Comparing methods with experiment: Curie-Weiss temperature

spinel CdCr2Se4 (Fd-3m): calculated: r2SCAN+rVV10 fit to orders 297 K; DFT (r2SCAN) 298 K | lab: 210 K (spinel)
RbMnF4 (P21/c): calculated: r2SCAN+U 89 K | lab: -7 K (powder, magnetic susceptibility); -14 K (powder, magnetic susceptibility)
α-K2AgF4: calculated: DFT (r2SCAN) 336 K | lab: 26 K (α, layered perovskite)
BiMn2O5 (Pbam): calculated: r2SCAN+U 48 K | lab: -236 K (Curie-Weiss fit 350 to 1200 K, magnetic susceptibility)
CoCl2·6H2O (C2/m): calculated: r2SCAN+U+rVV10 -5.9 K | lab: -8.9 K (magnetic susceptibility); -20 K
K2MnCl6 (Fm-3m): calculated: r2SCAN+U fit to orders -22 K; r2SCAN+U+rVV10 fit to orders -28 K; r2SCAN linear response -28 K | lab: -35 K (K2PtCl6 type, powder, magnetic susceptibility); -30 K (K2PtCl6 type, powder, fit 63 to 295 K, magnetic susceptibility)
monoclinic Li2MnO3: calculated: r2SCAN+U 34 K | lab: -44 K (from the magnetic susceptibility, on a polycrystal)
MnTa2O6 (Pbcn): calculated: r2SCAN+U -11 K | lab: -22 K (ceramic, Curie-Weiss fit 90-300 K)
MnO2 (Fd-3m): calculated: r2SCAN+U 93 K | lab: -104 K (λ (spinel type), Li removed by acid leaching)
sodium vanadium jarosite (NaV3(SO4)2(OH)6): calculated: r2SCAN+U 89 K | lab: 52 K (jarosite); 53 K
low-temperature V3O5: calculated: r2SCAN+U fit to orders 187 K | lab: -97 K (magnetic susceptibility); -338 K (monoclinic, low-temperature, below the 430 K transition)